| Compound | Symmetry | System | Functional | Remark | Result | lab value |
|---|---|---|---|---|---|---|
| monoclinic bismuth(III) chloride (BiCl$_{3}$) | P2$_{1}$/c, #14 | - | r²SCAN+D4 | - | theoretical density 4.98 g/cm^3; energy above the lowest-energy combination of other phases -264 meV per atom | BiCl3 (phase not stated): density = 4.7 g/cm³ (298 K) |
| double perovskite Sr2CrRuO6 | Fm-3m, cubic | - | DFT-PBE | - | volume per atom 12 Å³ per atom | - |
| zinc-blende gallium monoarsenide | F$\bar{4}$3m, #216 | ε_[110] = -2.4%, uniaxial | DFT (LDA) | - | volume per atom 22 Å³ per atom | unstrained GaAs (F-43m): volume = 22.59 Å³/atom (diffraction) |
| wurtzite zinc monosulfide | - | - | DFT-HSE06 | - | calculated energy gap 3.5 eV | band gap = 3.91 eV (2H, 2 K, gap at Gamma) |
| tetragonal TiPtCoAl | P4mm, #99 | - | DFT-PBE | - | calculated energy gap 0.0 eV | - |
| arsenopyrite iron arsenide sulfide | - | - | DFT-PBE | doubtful | shortest interatomic distance 2.197 angstrom | - |
| WC-type molybdenum monophosphide | - | - | DFT-PBEsol | - | lattice constant a 3.207 angstrom; c lattice constant 3.173 angstrom; theoretical density 7.459 g/cm^3; ⟨d$_{NN}$⟩ 2.438 angstrom | a = 3.23, c = 3.207 Å (WC type, hexagonal), density = 7.34 g/cm³ (hexagonal, 298 K) |
| monoclinic Ti$_{2}$O$_{3}$(OH)$_{2}$·2H$_{2}$O | C2/m, #12 | - | r²SCAN+rVV10 | - | volume per atom 9 Å³ per atom | - |
| trigonal LiCdInS$_{2}$ | P3m1, #156 | - | DFT-PBEsol | - | ε$_{∞}$ 6.23; frequency of the lowest Γ-point optical mode 37 cm-1; max. Gamma-point phonon frequency (incl. LO/TO splitting) 434 cm-1; ν(Li) for oscillation in unison with its own images 299 cm-1 | - |
| trigonal Tl$_{2}$TcF$_{6}$ | P$\bar{3}$m1, #164 | - | r²SCAN+rVV10 | - | enthalpy of formation -2.3 eV per atom | - |
| rhombohedral LuSI | R$\bar{3}$m, #166 | temperature: 300, carriers: holes, doping: 19 | derived from HSE06 and from r²SCAN's bands with HSE06's correction to the gap (with spin-orbit coupling) | - | calculated band gap with SOC 3.13 eV | - |
| matlockite-type CaFCl | - | (001)-plane biaxial strain: -1.5% | DFT-PBEsol | without LO-TO splitting | ω$_{max}$(Γ) 349 cm-1 | - |
| cubic CoCuAl$_{2}$ | Fm$\bar{3}$m, #225 | - | DFT-r2SCAN | - | theoretical density 6.02 g/cm^3; cohesion energy 4.29 eV per atom; density of states at the Fermi level 0.38 per eV per atom | - |
| monoclinic (SCl$_{2}$)(POCl$_{3}$) | P2$_{1}$/m, #11 | - | r²SCAN+D4 | - | calculated energy gap 1.9 eV | - |
| hexagonal CsSb$_{4}$O$_{6}$I | P6/mmm, #191 | - | r²SCAN, of the electrons alone, at long wavelengths | - | linear birefringence 0.364; RI 2.025 | - |
| zinc-blende AlAs | F-43m | +1.5% uniaxial strain along [001] | DFT (LDA) | - | lowest zone-center optical phonon frequency (negative if imaginary) 359.5 cm-1 | - |
| Ta3CN | P63mc | - | DFT-r2SCAN | - | theoretical density 15.18 g/cm^3; cohesion energy 8.10 eV per atom; density of states at the Fermi level 0.137 per eV per atom | - |
| tetragonal RbCrF3 perovskite | I4/mcm | - | r²SCAN+rVV10 | - | volume per atom 15 Å³ per atom | - |
| orthorhombic Li$_{2}$PbO$_{2}$ | Imm2, #44 | - | DFT-r2SCAN | - | theoretical density 6.95 g/cm^3; energy above the lowest-energy combination of other phases 92 meV per atom; cohesion energy 3.93 eV per atom | - |
| hexagonal Ca$_{4}$LaSb$_{4}$ | P6$_{3}$22, #182 | - | DFT-PBE | - | theoretical density 4.65 g/cm^3; energy above the lowest-energy combination of other phases 121 meV per atom; cohesion energy 3.45 eV per atom; density of states at the Fermi level 0.51 per eV per atom | - |
| GdBiMn2O6 | Pmc21 | - | DFT-r2SCAN | - | enthalpy of formation -2.3 eV per atom | - |
| hexagonal ScBeB | P$\bar{6}$2m, #189 | - | DFT-PBE | - | volume per atom 11 Å³ per atom | - |
| hexagonal Zr$_{5}$Pb$_{3}$N | P6$_{3}$/mcm, #193 | - | DFT-r2SCAN | - | theoretical density 9.76 g/cm^3; cohesion energy 5.36 eV per atom; density of states at the Fermi level 0.562 per eV per atom | - |
| monoclinic Be$_{2}$GeO$_{4}$ | P2$_{1}$/c, #14 | temperature: 300, bands: hse06, carriers: electrons, doping: 19 | AMSET (r²SCAN's bands fitted to HSE06's, with spin-orbit coupling) | - | Seebeck coefficient calculated with AMSET at 300 K and an electron concentration of 10¹⁹ cm⁻³ -189 μV/K; peak n-type thermoelectric power factor S²σ at 300 K from AMSET 3.9 μW/(cm K²); maximum n-type thermoelectric figure of merit at 300 K for an assumed κ$_{L}$ 0.11 | - |
| orthorhombic Ce$_{2}$NCl$_{3}$ | Ibam, #72 | - | DFT-r2SCAN | the magnetic order is undecided | maximum local moment m$_{max}$ 0.94 μB; μ$_{0M}$ 0.00 T; energy change from FM to the most stable non-FM ordering 0.0 meV per magnetic atom | - |
| monoclinic Na$_{2}$ThTi$_{3}$O$_{9}$ | P2$_{1}$/c, #14 | - | DFT-r2SCAN | - | static dielectric constant κ 269 | - |
| rhombohedral BiAlO$_{3}$ | R3c, #161 | - | optB86b-vdW | - | volume per atom 11 Å³ per atom | - |
| tetragonal ordered Mg$_{0.25}$Zn$_{0.75}$Te | I$\bar{4}$2m, #121 | - | r²SCAN with spin-orbit coupling | - | overall single-axis fraction of the CBM spin texture (r2SCAN) 50 %; ΔE$_{valley}$ (VBM, r2SCAN) 0.000 meV | - |
| tetragonal Pd$_{5}$InAl | P4/mmm, #123 | - | DFT-PBEsol | - | phonon-limited electrical resistivity at 300 K in the lowest-resistivity direction 7.41 μΩ·cm; maximum-to-minimum directional resistivity ratio 1.05; resistivity due to phonon scattering at 77 K, calculated with Ziman's formula 1.45 μΩ·cm; temperature coefficient of resistivity (TCR) due to electron-phonon scattering at 300 K 0.35 % per K; Drude relaxation time at 300 K 20.3 fs; PBEsol plasma energy 5.65 eV | - |
| Tl5Se3 | R-3m | - | DFT-r2SCAN | - | total magnetic moment per atom 0.0 μB per atom | - |
| orthorhombic ZrGe$_{3}$ | Cmcm, #63 | - | r²SCAN+rVV10 | - | theoretical density 7.06 g/cm^3; energy above the lowest-energy combination of other phases 90 meV per atom; cohesion energy 4.95 eV per atom; density of states at the Fermi level 0.25 per eV per atom | - |
| zinc-blende Si$_{0.5}$Ge$_{0.5}$ | - | - | DFT-PBE | - | aggregate shear-wave velocity V$_{S}$ 3.819 km/s; Debye temperature Θ$_{D}$ from the average sound velocity 447.2 K | - |